Calculations on cubic Hg$_{2}$Ga$_{3}$ (No. 220) with r²SCAN yield a median-to-maximum ratio of the plasma frequencies along the three principal axes of 1, a flat-surface solar absorptance of 16 %, a visible light transmittance of a film 10 nm thick of 16 %, a plasmonic FOM (−Re ε/Im ε) at 633 nm of 1.62, a power reflection coefficient at 633 nm of 84 % and a variation of reflectance R with polarisation at 633 nm of 0 points. Calculations on cubic Ag$_{26}$CrF$_{27}$ (No. 225) with HSE06 yield a computed bandgap of 0.00 eV. With r2SCAN+U, we obtain for Bi2FeIrO8 (Cmmm) (remark: has imaginary modes; may be too low, without LO-TO splitting) a maximum phonon frequency of 642 1/cm. Calculations on hexagonal ScAuGe (No. 187) with r²SCAN yield a solar-weighted absorptance of an optically thick sample of 47 %, a visible light transmission (VLT) through a 10 nm film of 24 %, an energy width ΔE of the hyperbolic window of 0.00 eV and an absorptive part ε$_{2}$ of the interband dielectric function averaged from 800 to 2500 nm of 21. With r2SCAN+rVV10 with HSE06 band edges, we obtain for the gallium vacancy in tetragonal CaGa$_{2}$Se$_{4}$ (No. 97) (Δμ at the growth limit of lowest defect ΔH$_{f}$) a formation energy (E$_{F}$ = E$_{g}$/2) of 1.52 eV. Calculations on MnFe14Si (Cmmm) with r²SCAN yield a Fermi-level DOS projected onto Mn 3d orbitals (per eV per Mn atom) of 0.83, a Fermi-level DOS projected onto Fe 3d orbitals (per eV per Fe atom) of 0.56 and a Fermi-level DOS projected onto Si 3p orbitals (per eV per Si atom) of 0.19. With HSE06+SOC, we obtain for holes in C (Fd-3m) a S (600 K, doping 1e+18 cm⁻³) of 615 μV K⁻¹, a S (600 K, doping 1e+19 cm⁻³) of 417 μV K⁻¹, a S (600 K, doping 1e+20 cm⁻³) of 225 μV K⁻¹ and a S (600 K, doping 1e+21 cm⁻³) of 73 μV K⁻¹. With the RPA on a reaction (on r2SCAN's orbitals), we obtain for cubic Li$_{2}$PtH$_{6}$ (No. 225) a RPA H$_{2}$ release energy of 0.17 eV per molecule. Calculations on cubic TiTe$_{2}$ (No. 205) with LDA (VWN) yield a computed bandgap of 0.00 eV. When TiTe2 (P-3m1) is measured, the band gap is 0 eV (metallic, no gap). With r2SCAN+rVV10, we obtain for orthorhombic BaYCuTe$_{2}$Se (No. 63) a single-axis rms displacement u$_{rms}$ (Ba, 0 K) of 0.041 Å, a single-axis rms displacement u$_{rms}$ (Y, 0 K) of 0.041 Å, a single-axis rms displacement u$_{rms}$ (Cu, 0 K) of 0.056 Å, a single-axis rms displacement u$_{rms}$ (Te, 0 K) of 0.039 Å and a single-axis rms displacement u$_{rms}$ (Se, 0 K) of 0.042 Å. With GGA-PBEsol, we obtain for hexagonal Gd$_{2}$O$_{3}$ (No. 164) ((10$\bar{1}$0) biaxial strain, ε = +1.5%) a lattice parameter c of 5.922 Å, a ρ of 8.565 g/cm3, an average nearest-neighbor distance of 2.288 Å, a minimum first-shell distance around O of 2.230 Å, a longest O–neighbour distance in the first coordination sphere of 2.635 Å and a strain perpendicular to the (10$\bar{1}$0) plane of -1.658 %. In experiments on unstrained Gd2O3 (Ia-3), the density is 7.41 g/cm³ (288 to 298 K). Calculations on Zr3Zn4Se (I4/mcm) with r²SCAN yield a smallest zinc–zinc separation d$_{min}$ of 2.46 Å and a first-neighbor distance r(Zr–Se) of 2.58 Å. Calculations on amorphous Zr62Ir14Ni14Hf10 with r²SCAN (remark: a learned potential made the glass) yield a mass density of 9.094 g/cm3, an average coordination number of 12.387, an avg. bond length of 3.052 Å and an E$_{form}$ of -0.337 eV/atom. With r²SCAN, we obtain for C14 MgZn$_{2}$ a temperature coefficient of resistivity at 300 K of 0.36 % per K, a resistivity ρ at T = 77 K of 2.0 μΩ·cm, an electrical resistivity ρ at 300 K of a 8 nm wire oriented along the most favourable of the three axes of 27 μΩ·cm, a 300 K current-weighted mean free path of conduction electrons of 15 nm, a Drude relaxation time at 300 K of 14 fs and an electronic thermal conductivity κ$_{e}$ at 300 K estimated using the Wiedemann-Franz law of 60 W/m-K. Calculations on tetragonal BaPd$_{4}$In$_{6}$ (No. 121) with r²SCAN yield an energy width ΔE of the hyperbolic window of 0.00 eV and an absorptive part ε$_{2}$ of the interband dielectric function averaged from 800 to 2500 nm of 30. Calculations on SiC (Imm2) (at 8 GPa) with r²SCAN yield a longest Si–neighbour distance in the first coordination sphere of 1.929 Å and a relative change in volume ΔV/V$_{0}$ of -3.786 %. Calculations on monoclinic La$_{8}$PdAu$_{2}$ (No. 12) with r²SCAN yield an electric field gradient V$_{zz}$ at Pd of 4.80 ×10²¹ V/m², a quadrupole asymmetry parameter for palladium of 0.83, a size of the Pd NMR quadrupolar coupling C$_{Q}$ of 76.6 MHz and a maximum palladium nuclear quadrupole resonance (NQR) frequency of 20.8 MHz. Calculations on a P4/nmm PbBrF(001)/R$\bar{3}$m GaGeTe(0001) heterostructure with r2SCAN+rVV10 with HSE06 band edges yield a valence-band edge of PbBrF above that of GaGeTe of -2.92 eV. With r²SCAN, we obtain for monoclinic Sr$_{3}$MoO$_{6}$ (No. 12) a bulk modulus B of 113 GPa. Calculations on Li2SnP6O18 (P1) with r²SCAN yield a hull distance of 33 meV per atom, a cohesive energy of the solid of 5.14 eV/atom, a ρ of 2.81 g/cm3 and a ΔE$_{f}$ with SOC of -2.254 eV/atom. With HSE06, we obtain for the (10-11) surface of corundum-type V2O3 (R-3c) (6.0 Å film) (remark: doubtful: it includes the strain energy of another functional's geometry) a surface energy per unit area of 1.80 J m-2. With GGA-PBEsol, we obtain for tetragonal Nb$_{3}$MoAl$_{4}$ (No. 107) a polycrystalline longitudinal sound velocity of 6.120 km/s, a transverse sound velocity v$_{t}$ of the polycrystalline aggregate of 3.201 km/s and a Debye temperature from elastic constants of 418.9 K. Calculations on orthorhombic BaPtBiSb (No. 63) with r2SCAN+rVV10 yield a first-neighbor distance r(Pt–Sb) of 2.68 Å, a first-neighbor distance r(Pt–Bi) of 2.79 Å and a first-neighbor distance r(Ba–Sb) of 3.57 Å. With r2SCAN+rVV10, we obtain for BiAl3Te6 (P-1) a heat of formation of -0.35 eV/atom. With r²SCAN, we obtain for LiLa2SbO6 (P21/c) a ρ of 6.48 g/cm3, an energy above the lowest-energy combination of other phases of -11 meV per atom and a cohesive energy of the solid of 5.77 eV/atom. Calculations on trigonal Sn$_{2}$VF$_{6}$ (No. 164) with r2SCAN+U yield a mean Bader charge on tin atoms of 1.59 e, a mean Bader charge on vanadium atoms of 1.66 e and a mean Bader charge on fluorine atoms of -0.81 e. With r2SCAN+SOC, we obtain for C3H12NNaO8P2 (P-1) a spin splitting of the valence band of 0.00 meV, a valence-band spin-splitting coefficient α of 0.00 eV Å, a conduction band spin-splitting energy of 0.00 meV and a k-linear conduction-band spin-splitting coefficient of 0.00 eV Å. With r2SCAN+U, we obtain for triclinic Cr$_{2}$MoSiO$_{6}$ (No. 1) (calculated at 300 K) a 100 × F$_{cubic}$/F$_{harmonic}$ at classical thermal displacements of 13, a percentage of the inverse lifetime of heat-carrying phonons due to four-phonon collisions of 3 and a Wigner coherence term as a percentage of total κ$_{L}$ of 2. Calculations on monoclinic NaMoP$_{2}$O$_{7}$ (No. 14) with r2SCAN+U yield a mean Bader charge on sodium atoms of 0.91 e, a mean Bader charge on molybdenum atoms of 2.13 e, a mean Bader charge on phosphorus atoms of 3.89 e and a mean Bader charge on oxygen atoms of -1.54 e. Calculations on monoclinic AgGeTeS (No. 8) with r2SCAN+rVV10 yield a density of states at the Fermi level of 0.17 per eV per atom. With r2SCAN+rVV10, we obtain for monoclinic C$_{6}$H$_{4}$Cl$_{2}$O$_{2}$ (No. 14) a hull distance of 238 meV per atom, a cohesive energy of the solid of 4.91 eV/atom and a ρ of 1.83 g/cm3. With HSE06+SOC, we obtain for Al0.25Ga0.75N/Al0.75Ga0.25N on GaN(0001) (remark: this method failed a lab check: barrier for holes) a valence-band edge of Al$_{0.25}$Ga$_{0.75}$N above that of Al$_{0.75}$Ga$_{0.25}$N of 0.227 eV.